[r²SCAN+rVV10] Se3TaV in C2/m: slope of ln(magnetic moment) vs. ln(volume) = 2.40, inverse volume compressibility = 35.2 GPa
[r²SCAN] CePS in Pnma: slope of ln(magnetic moment) vs. ln(volume) = 0.36, inverse volume compressibility = 66.3 GPa
[r²SCAN] Co2Rh in Cm: slope of ln(magnetic moment) vs. ln(volume) = 0.67, inverse volume compressibility = 225 GPa
[r²SCAN+rVV10] Nb2S6V in C2/m: slope of ln(magnetic moment) vs. ln(volume) = 1.22
[r²SCAN+U] tetragonal trirutile CrO6Ta2: slope of ln(magnetic moment) vs. ln(volume) = 0.21, inverse volume compressibility = 166 GPa
[r²SCAN] BCePt3 in P4mm: slope of ln(magnetic moment) vs. ln(volume) = 0.97, inverse volume compressibility = 177 GPa [experiment: bulk modulus 155 GPa (synchrotron powder XRD in a diamond anvil cell with He)]
[r²SCAN] Fe3GaMn in P21/m: slope of ln(magnetic moment) vs. ln(volume) = 0.71, inverse volume compressibility = 131 GPa
[r²SCAN] Co4RhPd in F-43m: slope of ln(magnetic moment) vs. ln(volume) = 0.35, inverse volume compressibility = 212 GPa
[r²SCAN] Al3MnSc3Si2 in P-62m: slope of ln(magnetic moment) vs. ln(volume) = 1.08, inverse volume compressibility = 102 GPa
[r²SCAN] Pt2Ru in Immm: slope of ln(magnetic moment) vs. ln(volume) = 5.58, inverse volume compressibility = 262 GPa
[r²SCAN] AsCoRh in P4/nmm: slope of ln(magnetic moment) vs. ln(volume) = 4.78, inverse volume compressibility = 197 GPa
[r²SCAN] Ag2AsCu2O6 in C2/m: slope of ln(magnetic moment) vs. ln(volume) = 0.26, inverse volume compressibility = 64.1 GPa
[r²SCAN] HfMnSi2Zr in C2/m: slope of ln(magnetic moment) vs. ln(volume) = 1.89, inverse volume compressibility = 136 GPa
[r²SCAN] BaFeNiP2 in I-4m2: slope of ln(magnetic moment) vs. ln(volume) = 1.05, inverse volume compressibility = 75.5 GPa
[r²SCAN] AlSn3V12 in Pmmm: slope of ln(magnetic moment) vs. ln(volume) = 2.98, inverse volume compressibility = 116 GPa
[r²SCAN+rVV10] Ba2RhGe in R3m: slope of ln(magnetic moment) vs. ln(volume) = -1.80, inverse volume compressibility = 17.4 GPa
[r²SCAN] Fe3Ge5Y2 in Ibam: slope of ln(magnetic moment) vs. ln(volume) = 2.03, inverse volume compressibility = 97.0 GPa
[r²SCAN] Fe4ScSi2 in Pnnm: slope of ln(magnetic moment) vs. ln(volume) = 1.21, inverse volume compressibility = 139 GPa
[r²SCAN] Fe2PSn in Pmmn: slope of ln(magnetic moment) vs. ln(volume) = 2.04, inverse volume compressibility = 91.1 GPa
[r²SCAN] Fe6Ge2C in P4/mmm: slope of ln(magnetic moment) vs. ln(volume) = 1.01, inverse volume compressibility = 149 GPa
[r²SCAN] Cu3Ni5 in R-3m: slope of ln(magnetic moment) vs. ln(volume) = 1.34, inverse volume compressibility = 199 GPa
[r²SCAN] GaPt2Ti3 in P4/mmm: slope of ln(magnetic moment) vs. ln(volume) = 1.26, inverse volume compressibility = 168 GPa
[r²SCAN] CrGeV6 in Pm-3: slope of ln(magnetic moment) vs. ln(volume) = 4.60, inverse volume compressibility = 179 GPa
[r²SCAN] Ca8In3 in P-1: slope of ln(magnetic moment) vs. ln(volume) = 0.92, inverse volume compressibility = 27.4 GPa